DFT results

Q: What does r²SCAN+U give for cobalt orthosilicate in Fd-3m?
A: The saturation magnetization is 1.03 T.

Q: What does r²SCAN+rVV10 give for C₁₁H₁₅NO in P-1?
A: The electron mass 7° off the a-axis is 0.94 m_0, the me* at 10° from the (010) plane normal is 3.7 m_0 and the electron effective mass perpendicular to the ab plane is 28 m_0.

Q: What does HSE06 + spin-orbit coupling give for electrons in YHSe in P-6m2?
A: The Seebeck coefficient at 900 K and a carrier concentration of 1e+18 cm⁻³ is -486 uV/K, the Seebeck coefficient at 900 K and a carrier concentration of 1e+19 cm⁻³ is -292 uV/K and the Seebeck coefficient at 900 K and a carrier concentration of 1e+20 cm⁻³ is -141 uV/K.

Q: What does r²SCAN+U give for Ge₂V₂O₇ in C2/c?
A: The Ge–O nearest-neighbor distance is 1.72 angstrom and the V–O nearest-neighbor distance is 1.86 angstrom.

Q: What does PBEsol give for CaZnAsF in P4/nmm?
A: The average volume per atom is 16.9 A^3/atom.

Q: What does r²SCAN+rVV10 give for tin monosulfide in P6₃mc?
A: The Vzz(Sn) is -11.8 ×10²¹ V/m², the quadrupole asymmetry parameter for tin is 0.00, the Vzz(S) is -1.90 ×10²¹ V/m², the quadrupole asymmetry parameter for sulfur is 0.00, the absolute value of eQV_zz/h at the sulfur nucleus is 3.19 MHz and the highest pure quadrupole resonance frequency of sulfur is 1.59 MHz.

Q: What does r²SCAN+rVV10 give for melt-quenched amorphous 52.6SiO₂-42.1CaO-5.3P₂O₅ (mol%) (remark: a learned potential made the glass; this method failed its lab check; its conductivities tend to be low)?
A: The κAF at 600 K is 0.899 W/(m·K).

Q: What does r2SCAN give for Rb₆SnF₁₂ in R-3?
A: The mean Bader atomic volume of rubidium is 26.4 Å3, the mean Bader atomic volume of tin is 9.4 Å3 and the mean Bader atomic volume of fluorine is 17.8 Å3.

Task: estimate the PBEsol result for MgGa2O4 in R3m (remark: without LO-TO splitting).
Answer: top zone-centre optical mode 697 cm^-1
Experimentally, MgGa2O4 (alloy, Fd-3m) has a highest zone-centre phonon of 752.2 cm⁻¹ (Raman).

Task: estimate the r2SCAN result for ErNiGe₂ in Cmcm.
Answer: shear elastic modulus 41.8 GPa, Young's modulus (Y) 112 GPa, Poisson's ratio σ 0.34, D_calc 8.96 g/cm³, K 112 GPa and universal anisotropy factor AU 0.71

Q: What does r2SCAN give for Ba₂AlNpS₆ in Fm-3m?
A: The number of 3p electrons per sulfur atom in filled states is 4.8 and the sulfur 3p band centre (filled states only, Fermi level at zero) is -2.56 eV.

Task: estimate the HSE06 result for a Zr dopant on a Ga site paired with a C dopant on an O site (Zr_Ga–C_O) in beta-gallium oxide in C2/m.
Answer: metastable acceptor ionization energy (0/-) 3.04 eV and metastable (0/-) CTL below the CBM 1.14 eV

Task: estimate the PBEsol result for GaAl2N3 in I-4m2 (-4.5% uniaxial strain along [001], other dimensions held).
Answer: min. optical phonon freq. at Γ (imag. as negative) 217.0 cm^-1, average ε∞ 4.897, directionally averaged long-wavelength refractive index 2.213 and birefringence (ne − no) 0.002
In experiments on GaAl2N3 (alloy, P63mc), the refractive index is 2.211 (film, along c, prism coupling at 632.8 nm).

Task: estimate the r²SCAN+rVV10 result for KTlHgSe₂ in Pccm.
Answer: calculated Eg 1.71 eV

Q: What does r2SCAN give for MgHfPtGa in F-43m?
A: The shear elastic modulus is 37.0 GPa, the Young's modulus (Y) is 102 GPa, the Poisson's ratio σ is 0.37, the D_calc is 11.2 g/cm³, the K is 132 GPa and the universal anisotropy factor AU is 2.8.

Q: What does r2SCAN give for AcAgOTe in P4/nmm?
A: The formation energy is -2.12 eV atom⁻¹.

Task: estimate the r2SCAN result for CaMgGe in Pnma (at 300 K).
Answer: intragranular κ_lat along the a axis (grain size 100 nm) 3.3 W/(m·K), b-axis κph within one 100 nm crystallite 3.6 W/(m·K) and lattice thermal conductivity along the c axis within a single 100 nm grain 3.2 W/(m·K)

Task: estimate the r²SCAN+rVV10 result for ordered Mg₀.₂Hg₀.₈Se in I-4.
Answer: D_calc 7.15 g/cm³, decomposition energy (negative if stable) 34 meV/atom and energy of cohesion 2.29 eV atom⁻¹

Q: What does HSE06 + spin-orbit coupling give for Ag₂CuPTe₄ in I-4?
A: The intrinsic Seebeck coefficient at 300 K is 183 uV/K, the intrinsic Seebeck coefficient at 600 K is 52 uV/K and the intrinsic Seebeck coefficient at 900 K is 50 uV/K.

Task: estimate the r2SCAN result for ScZrCu₂Ga₂ in P-6m2.
Answer: intrinsic resistivity at 300 K 89.2 uOhm cm

Task: estimate the r2SCAN result for the (130) SrLuCuSe₃ surface in Cmcm (terminated by Cu over SrSe, from the bulk band edges).
Answer: CBM depth below vacuum 2.76 eV

Task: estimate the HSE06 result for Co₄Rh₂O₉ in P-3c1.
Answer: calculated smallest direct gap 2.77 eV and calculated band gap with SOC 2.68 eV

Q: What does r²SCAN+rVV10 give for AgCu₂PO₄ in P4/n?
A: The magnetization M is 0.00 μB/atom.

Task: estimate the HSE06 result for Mg₂VO₃ in Fddd.
Answer: magnetization M 0.00 μB/atom

Q: What does r²SCAN+rVV10 give for PbZn₆Ga₈Se₂₀ in I-4?
A: The formation energy is -0.70 eV atom⁻¹.

Q: What does r²SCAN+U give for BaCaFe₄O₇ in Cc?
A: The magnetization M is 0.00 μB/atom.

Q: What does r²SCAN+rVV10 give for GeS in P63mc (at 600 K)?
A: The cubic force at classical thermal amplitudes (% of harmonic) is 22, the percent 4-phonon contribution to τ⁻¹ of heat-carrying phonons is 16 and the percentage of κ_lat carried by phonon coherences is 6.

Q: What does r2SCAN give for Y₂Mo₄Ga₃C₃ in C2/c?
A: The Vzz(Y) is -2.35 ×10²¹ V/m² and the quadrupole asymmetry parameter for yttrium is 0.66.

Task: estimate the r2SCAN result for a S dopant on a N site (S_N) in magnesium germanium nitride in I-42d (1 in 20).
Answer: ΔE_sub 2.68 eV

Q: What does r2SCAN give for Gd₂Al in Pnma?
A: The saturation magnetization is 2.19 T and the spin polarization of the density of states at the Fermi level is 32 %.

Q: What does r²SCAN with HSE06 band edges give for Ga₂AsP(110) covered by HfAl₃ (remark: this method failed its lab check)?
A: The electron barrier height is 0.89 eV and the hole barrier height is 0.92 eV.

Q: What does r²SCAN, with independent particles give for LaMg5Ga2 in Immm?
A: The extinction coefficient κ of the film at a wavelength of 365 nm is 3.07 and the n_film(365 nm) is 1.64.